Simulation summary

formula; symmetry; system; method; remark; result; experiment
SrAsF10B; Pnma, orthorhombic; -; HSE06; -; "computed E_g^dir 8.02 eV; computed band gap in the presence of spin-orbit coupling 8.02 eV"; -
Ra2SmBiO6; Fm-3m; -; HSE06; 4f levels left out; "computed E_g^dir 3.72 eV; computed band gap in the presence of spin-orbit coupling 3.72 eV; computed direct band gap with SOC 3.74 eV"; -
PtTeBr2; P-1; -; HSE06; -; "computed E_g^dir 1.52 eV; computed band gap in the presence of spin-orbit coupling 1.12 eV; computed direct band gap with SOC 1.46 eV"; -
ZrTlPS5; P-1, triclinic; -; HSE06; -; "computed E_g^dir 2.62 eV; computed band gap in the presence of spin-orbit coupling 2.41 eV; computed direct band gap with SOC 2.62 eV"; -
In7Cl9; Pa-3, cubic; -; HSE06; -; "computed E_g^dir 2.71 eV; computed band gap in the presence of spin-orbit coupling 2.70 eV"; -
Sn2PO4F; P-1, triclinic; non-spin-polarized; r²SCAN+rVV10; -; computed E_g^dir 3.72 eV; -
Sn3TiO8; Pc, monoclinic; -; HSE06; -; "computed E_g^dir 3.31 eV; mass per unit volume 6.32 g/cm3; signed distance to the hull of all other phases (positive above) 23 meV atom⁻¹"; -
RbSbAs2O8; P-3, trigonal; -; r²SCAN; -; "computed E_g^dir 3.46 eV; computed band gap in the presence of spin-orbit coupling 3.28 eV"; -
Pb4O2SCl2; C2/m; -; HSE06; -; "computed E_g^dir 2.41 eV; computed band gap in the presence of spin-orbit coupling 2.08 eV; computed direct band gap with SOC 2.16 eV"; -
cadmium diarsenide (CdAs2); I4122, tetragonal; -; r²SCAN+rVV10; -; computed E_g^dir 1.14 eV; -
tetragonal palladium(II) sulfide; -; -; r²SCANh; -; computed E_g^dir 0.88 eV; optical gap = 1.6 eV (at an unstated temperature)
Hg2CdS3; Cc; -; GW (G₀W₀@r²SCAN); -; "computed E_g^dir 0.85 eV; QP weight at the VBM 0.70; quasiparticle residue at the bottom of the conduction band 0.74; computed band gap in the presence of spin-orbit coupling 0.80 eV; computed direct band gap with SOC 0.80 eV"; -
higher manganese silicide Mn15Si26; -; -; B3LYP; -; computed E_g^dir 0.56 eV; band gap = 0.7 eV (single crystal, thermal gap, extrapolated to 0 K, corrected for MnSi precipitates, resistivity vs temperature)
Tl5PSe4Br2; Amm2, orthorhombic; -; r²SCAN+rVV10; -; "computed E_g^dir 1.13 eV; computed band gap in the presence of spin-orbit coupling 1.02 eV"; -
Co2KRb2F7; Imm2, orthorhombic; -; HSE06; -; computed E_g^dir 5.11 eV; -
KAsTeO6; P312, trigonal; -; r²SCAN; -; "computed E_g^dir 3.96 eV; computed band gap in the presence of spin-orbit coupling 3.78 eV"; -
Np2CsO7; P2/m, monoclinic; -; HSE06; -; computed E_g^dir 2.18 eV; -
CaTlCs2Cl5; P4/mmm, tetragonal; -; HSE06; -; "computed E_g^dir 4.58 eV; computed band gap in the presence of spin-orbit coupling 4.29 eV; computed direct band gap with SOC 4.29 eV"; -
GaGd3S6; Cmc21, orthorhombic; -; HSE06; -; computed E_g^dir 3.08 eV; -
GeH3SCl3; Cm, monoclinic; -; HSE06; -; "computed E_g^dir 2.75 eV; computed band gap in the presence of spin-orbit coupling 2.66 eV"; -
Na2CaThSe4; P2/m; -; HSE06; -; "computed E_g^dir 2.69 eV; computed band gap in the presence of spin-orbit coupling 2.59 eV; computed direct band gap with SOC 2.59 eV"; -
thorium oxyselenide (ThOSe); P4/nmm, tetragonal; structure from r2SCAN relaxation; an optimally tuned hybrid with spin-orbit coupling; -; computed E_g^dir 1.69 eV; band gap = 1.65 eV (single crystal, single-crystal optical absorption)
C13H17NO4; P-1; -; HSE06; -; "computed E_g^dir 5.40 eV; computed band gap in the presence of spin-orbit coupling 5.33 eV"; -
NaClF2; P63/mmc, hexagonal; -; r²SCAN; -; computed E_g^dir 2.79 eV; -